Calculated properties

According to r2SCAN+rVV10, Sn₅O₆ in P2₁/c has a calculated band gap of 1.74 eV.
According to r2SCAN+rVV10, TlCaSeI in R3m has a volume of 33.4 Å³ per atom.
According to r2SCAN+rVV10 and r2SCAN, CaPO₃F·2H₂O in P1̄ has a strongest Raman line of 3313 cm-1, a strongest Raman line percent of area of 22, a strongest Raman line efficiency of 45 ×10⁻⁹ per cm per sr, a total Raman efficiency of 200 ×10⁻⁹ per cm per sr and a mean electronic permittivity of 2.36.
At the r2SCAN with HSE06 band edges level, crystalline HfW on amorphous ZrO2 (remark: a learned potential made the glass; doubtful) shows a hole barrier of 4.257 eV.
According to r2SCAN, Pd4Ag3Bi in I4/mmm has a field gradient Vzz (Pd) of 4.33 ×10²¹ V/m², a field gradient's asymmetry (Pd) of 0.59, a quadrupole coupling size (Pd) of 69.1 MHz, a highest NQR line (Pd) of 19.6 MHz, a field gradient Vzz (Bi) of 10.9 ×10²¹ V/m² and a field gradient's asymmetry (Bi) of 0.00.
According to r2SCAN, TiAu₆In₂ in C2/m has a resistivity times mean free path along worst axis of 18.9 ×10⁻¹⁶ Ω m².
At the MS1 level, Ir₂RhCu in P4mm shows a density of states within about 0.2 eV of the Fermi level of 0.680 states/eV per atom and a mean Fermi velocity of 5.115 10⁵ m/s.
At the PET-MAD-S 1.6+D3(BJ) (machine-learned potential) level, Mg₈SeSTe₆ in Pm (ε_[010] = -1%, uniaxial) shows a lowest optical phonon at the zone centre (negative if imaginary) of 41.70 cm⁻¹.
According to r2SCAN, Sr3Ni6Sb4As2 in Immm has an energy of formation of -0.62 eV per atom.
According to r2SCAN, Li3Er2YSe6 in C2/m has an electron density of states mass of 1.2 m_e, an effective density of conduction states at 300 K of 3.2e+19 per cm³, a distance to the next conduction band of 0.56 eV, a hole mass of 0.77 m_e, a hole density of states mass of 2.2 m_e and an effective density of valence states at 300 K of 8.1e+19 per cm³.
At the r2SCAN+rVV10 level, glassy Al–Si–Ba–O–N (17.1 at.% Al, 13.4 at.% Si, 11.3 at.% Ba, 47.1 at.% O and 11.1 at.% N) (remark: a learned potential made the glass) shows an electronic dielectric constant of 2.99 and a static dielectric constant of 9.68.
At the r2SCAN level, silver(I) chloride in P6₃/mmc shows a volume of 25.3 Å³ per atom. When AgCl (Fm-3m) is measured, the volume is 21.33 Å³/atom (diffraction).
At the r2SCAN level, Sr₃Pd₂Ga₃ in Cmcm shows a permittivity at 633 nm (ε1) of -6.3 and a permittivity at 633 nm (ε2) of 12.
At the r2SCAN level, Na₂PdS₂ in Cmc2₁ shows a mean Bader basin volume (Na) of 9.5 Å³, a mean Bader basin volume (Pd) of 21.5 Å³ and a mean Bader basin volume (S) of 29.6 Å³.
At the r2SCANh level, In7Ga25N32 in P-43m (no spin) shows a density of 6.41 g/cm³.
According to r2SCAN, SrZnSi in P6₃/mmc has a resistivity rise at 300 K of 0.37 % per K, a resistivity at 77 K of 10 μΩ cm, a resistivity of 8nm wire along best of three axes at 300 K of 110 μΩ cm, a current weighted mean free path at 300 K of 11 nm, a Drude lifetime at 300 K of 22 fs and an electronic thermal conductivity by Wiedemann Franz at 300 K of 9.9 W/(m K).